Computed values

Ta3Bi2S6 (P63/mcm, #193)
functional: r²SCAN
calculated electronic band gap: 0.00 eV

PtMg4Si2 (R-3m, #166)
functional: HSE06
calculated electronic band gap: 0.00 eV

half-Heusler NiMgSb
functional: WC
calculated electronic band gap: 0.00 eV

cubic boron monoarsenide (F-43m, #216), -1% uniaxial deformation along [001]
functional: r²SCAN
calculated electronic band gap: 1.18 eV
measured: unstrained BAs (cubic (zinc blende), F-43m): band gap 1.82 eV (single crystal, 300 K, UV-visible absorption)

Na2Cu2CrTe4 (C2/m)
functional: HSE06
calculated electronic band gap: 0.00 eV

V2OF4 (C2/c, #15)
functional: HSE06
calculated electronic band gap: 2.90 eV

Zn2Hf3 (P4/mmm, #123)
functional: r²SCAN
calculated electronic band gap: 0.00 eV

ErH3 (P-3c1)
functional: HSE06
remark: 4f levels left out
calculated electronic band gap: 0.15 eV

ordered Lu2Zr1.5Ti0.5O7 (R-3m, #166)
functional: HSE06
calculated electronic band gap: 4.02 eV

Ta2FeS6 (C2/m, #12)
functional: r2SCAN+U+rVV10
calculated electronic band gap: 0.86 eV

AlBi7K16Cl40 (Cm, #8)
functional: HSEsol
calculated electronic band gap: 4.35 eV

AuNb2Hf (P4mm, #99)
functional: r²SCAN
calculated electronic band gap: 0.00 eV

RbLiVCl6 (P312)
functional: HSE06
calculated electronic band gap: 2.45 eV

Ga2ZnV (I-4m2, #119)
functional: PBEsol+DMFT
calculated electronic band gap: 0.00 eV

CuHo3SiSe7 (P63, #173)
functional: HSE06
remark: 4f levels left out
calculated electronic band gap: 2.51 eV

MgNaAsO4 (I-4, #82)
functional: HSE06
calculated electronic band gap: 5.84 eV

Zn2PN3 (Cmc21, #36)
functional: r2SCAN+rVV10
calculated electronic band gap: 3.13 eV
measured: band gap 4.2 eV (powder, N K-edge X-ray emission and absorption spectroscopy)

Al2Ca5As6 (Pbam, #55)
functional: HSE06
calculated electronic band gap: 0.95 eV

Ba3GeO5 (R3m, #160)
functional: HSE06
calculated electronic band gap: 4.25 eV

InZnPS (R3m, #160)
functional: DD-RSH-CAM
calculated electronic band gap: 1.92 eV

SnFrBr3 (Pm-3m, #221)
functional: HSE06
calculated electronic band gap: 0.72 eV

Ti2W2Mn (I4/mmm)
functional: r²SCAN
calculated electronic band gap: 0.00 eV

RuNiLa2O6 (P21/c, #14)
functional: HSE06
calculated electronic band gap: 1.65 eV

RbBiS4C4N4 (P21212, #18)
functional: HSE06
calculated electronic band gap: 3.60 eV